Experimental results

Tl3V5O14 (P31m, Z = 1, 296 K, diffraction) by measurement -> volume of the conventional unit cell 336 Å³
C3H8ON10 (P-1, 44 atoms per cell, 298 K, diffraction) by measurement -> volume of the conventional unit cell 407 Å³